{"compound": "HfZr2TiN4", "space_group": "I-4m2", "method": "DFT (PBEsol)", "V/N [Å³ per atom]": 11.2}
{"compound": "NaTlRe2O8", "space_group": "P-3m1", "method": "r2SCAN, of the electrons alone, at long wavelengths", "double refraction": 0.135, "RI": 1.646}
{"compound": "monoclinic Ti₄NbAlTe₂", "space_group": "No. 12", "method": "DFT (r2SCAN)", "net spin moment [Bohr magnetons per atom]": 0.00}
{"compound": "cubic LiIrGa₂", "space_group": "No. 225", "observed": "volume = 13.53 Å³/atom (diffraction)", "method": "DFT (PBEsol)", "V/N [Å³ per atom]": 13.7}